Calculated properties

[r²SCAN+rVV10] PtRu2N10H30Cl10 [C2/m, monoclinic]: elastic constant (C46) = 3.2 GPa
[r2SCAN] CmAg5 [F-43m, cubic]: reflectance (450 nm) = 54 %, reflectance (550 nm) = 62 %, reflectance (633 nm) = 66 %, reflectance (650 nm) = 66 %
[r²SCAN+rVV10] MgSrSe2 [R-3m, rhombohedral]: highest phonon frequency = 292 cm-1, highest longitudinal phonon frequency at gamma = 292 cm-1, mean phonon frequency = 141 cm-1, Debye temperature of the mean phonon frequency = 271 K, widest phonon gap = 0 cm-1, zero point energy = 26.3 meV/atom
[r²SCAN+U+rVV10] C2H14CuF8N2O4V2 [P-1, triclinic]: electrons per atom (filled shells, F 2p) = 5.6, band centre from the valence band top (filled shells, F 2p) = -4.63 eV
[r²SCAN+rVV10] La6P2NTe3 [C2/m, monoclinic]: mean Bader basin volume (La) = 23.2 Å³, mean Bader basin volume (P) = 31.7 Å³, mean Bader basin volume (N) = 20.0 Å³, mean Bader basin volume (Te) = 40.4 Å³
[r²SCAN+rVV10] ScYLa2Se6 [P21/c, monoclinic]: highest phonon frequency = 277 cm-1, highest longitudinal phonon frequency at gamma = 277 cm-1, mean phonon frequency = 134 cm-1, Debye temperature of the mean phonon frequency = 258 K, widest phonon gap = 0 cm-1, zero point energy = 25.0 meV/atom
[r2SCAN] ZnHf4N2 [Cmcm, orthorhombic]: colour CIELAB (L*) = 74, colour CIELAB (a*) = 1, colour CIELAB (b*) = -1, colour CIELAB (C*) = 2
[HSE06] wurtzite-derived BeSiN2, Be-site Li (LiBe) (remark: further charges may be stable): transition level above valence band (0/-1) = 0.83 eV, transition level below conduction band (0/-1) = 5.67 eV
[r²SCAN+rVV10] CuPdSc2 [Fm-3m, cubic], neutral Pd vacancy (VPd), 32-atom cell: density of states within about 0.4 eV of the Fermi level = 0.694 states/eV per atom
[r2SCAN] Ir2RuCr [Pmm2, orthorhombic]: electrons per atom (filled shells, Cr 3d) = 5.0, band centre from the Fermi level (filled shells, Cr 3d) = -2.27 eV, electrons per atom (filled shells, Ru 4d) = 7.2, band centre from the Fermi level (filled shells, Ru 4d) = -3.38 eV, electrons per atom (filled shells, Ir 5d) = 7.8, band centre from the Fermi level (filled shells, Ir 5d) = -3.76 eV
[r²SCAN+SOC] ZnBa2SbP [P21/m, monoclinic], holes (remark: The undoped crystal's own electrons and holes change the coefficient by 10 μV/K or more up to 10¹⁸ per cm³ at 600 K and up to 10¹⁹ at 900 K, and the second set's often at heavier doping and lower temperature too. Those values hang on the gap, and on giving electrons and holes the same relaxation time. r2SCAN usually makes a gap too narrow. HSE06 gives these bands a gap of 0.92 eV): Seebeck coefficient at 300 K (doping 1e+18 per cm³) = 389 μV/K, Seebeck coefficient at 300 K (doping 1e+19 per cm³) = 203 μV/K, Seebeck coefficient at 300 K (doping 1e+20 per cm³) = 75 μV/K, Seebeck coefficient at 300 K (doping 1e+21 per cm³) = -11 μV/K
[r2SCAN] Ca2Pt5Ge3 [Ibam]: colour CIELAB (L*) = 76, colour CIELAB (a*) = 3, colour CIELAB (b*) = 5, colour CIELAB (C*) = 6
[r2SCAN] NbPd8Cu2 [C2/m]: volume = 14.5 Å³/atom
[r2SCAN] Sr2Co2P2N [C2/m] (remark: The state that began with all its spins parallel has moments of quite other sizes, and lies 22 meV per spin above this order in r2SCAN, which is far less than in the model. So its spins don't follow the model, and none of these values can be relied on): mean spins with what they induce (Co) = 1.26 μB
[HSE06+D3(BJ)] NbSe2 [P63mc, hexagonal], +1% uniaxial strain along [11-20]: density of states within about 0.4 eV of the Fermi level = 0.603 states/eV per atom
[PBEsol] scheelite-type ReAgO4: lowest optical phonon at the zone centre (negative if imaginary) = 63.77 cm⁻¹
[r2SCAN] cubic perovskite SrTaO3 [Pm-3m]: field gradient Vzz (Sr) = 0.00 ×10²¹ V/m², field gradient Vzz (Ta) = 0.00 ×10²¹ V/m², field gradient Vzz (O) = 0.17 ×10²¹ V/m², field gradient's asymmetry (O) = 0.00, quadrupole coupling size (O) = 0.103 MHz, highest NQR line (O) = 0.031 MHz
[r2SCAN] Sc5BiSe4 [Immm, orthorhombic]: interband ε2 (3 eV) = 6.6, interband ε2 (5 eV) = 8.0
[r2SCAN] U3B2C4 [Immm, orthorhombic]: electrons per atom (filled shells, U 6d) = 2.5, electrons per atom (filled shells, U 5f) = 2.7, band centre from the Fermi level (filled shells, U 5f) = -1.24 eV, electrons per atom (filled shells, B 2p) = 2.2, electrons per atom (filled shells, C 2p) = 2.9, band centre from the Fermi level (filled shells, C 2p) = -3.25 eV
[r²SCAN+U] MoNpBi2O8 [C2/m, monoclinic]: energy above hull = 225 meV/atom, density = 8.16 g/cm³
[r2SCAN] ordered Y3PTe0.5S1.5 [C2/m, monoclinic]: daylight through a 10 nm film = 78 %, width of hyperbolic range = 0.00 eV, mean interband ε2 from 800 to 2500 nm = 20
[PBEsol] Al5Rh2Ti [Cm, monoclinic], +0.8% uniaxial strain along [001]: density of states within about 0.2 eV of the Fermi level = 0.527 states/eV per atom, energy relative to the unstrained cell = 0.485 meV/atom, uniaxial stress, positive in tension = 1.257 GPa
[r2SCAN] PtRu4Zr5 [P4/mmm, tetragonal]: calculated band gap with spin-orbit coupling = 0.00 eV
[r2SCAN] CrNbZr [Imma, orthorhombic]: mean Bader basin volume (Zr) = 16.6 Å³, mean Bader basin volume (Nb) = 21.2 Å³, mean Bader basin volume (Cr) = 17.6 Å³
[r2SCAN] NbTa2 [I4/mmm, tetragonal]: field gradient Vzz (Ta) = 0.10 ×10²¹ V/m², field gradient's asymmetry (Ta) = 0.00, quadrupole coupling size (Ta) = 7.76 MHz, highest NQR line (Ta) = 1.66 MHz, field gradient Vzz (Nb) = -0.21 ×10²¹ V/m², field gradient's asymmetry (Nb) = 0.00
[r2SCAN] LuLiF4 [I41/amd, tetragonal]: density = 5.67 g/cm³, cohesive energy = 5.55 eV/atom; vs experiment: LuLiF4 (scheelite, I41/a): density = 6.19 g/cm³ (single crystal)
[r2SCAN] (0001) Al4Zr2C5 surface [R-3m, rhombohedral], terminated by Al over C: surface energy = 1.19 J/m2
[vdW-DF2] α-MoSi2 [I4/mmm]: isotropic shear modulus = 152 GPa, isotropic Young's modulus = 347 GPa, isotropic Poisson's ratio = 0.141, elastic constant C11 = 330 GPa, elastic constant C12 = 73.9 GPa, elastic constant C13 = 61.0 GPa; vs experiment: shear modulus = 164.8 GPa (tetragonal, about 95% dense, 5.991 g/cc), Young's modulus = 400 GPa (298 K), Poisson's ratio = 0.165 (tetragonal), C11 = 417 GPa, C12 = 115 GPa (C11b, single crystal, 0 K values), C13 = 83.8 GPa
[r2SCAN] Y2C3 [I-43d], (100) surface, ending in half a plane of C over Y2C: work function = 2.86 eV
[HSE06] NbMoSeTe3 [P3m1] (remark: doubtful: it includes the strain energy of another functional's geometry): formation energy = -0.56 eV/atom
[evGW0] ordered In0.5Al0.5BO3 [R-3, rhombohedral]: calculated band gap = 7.42 eV
[r²SCAN+SOC] PdTiAs [P-62m, hexagonal]: orbital moments (spins along c, Ti) = -0.002 μB, orbital moments (spins along a, Ti) = -0.005 μB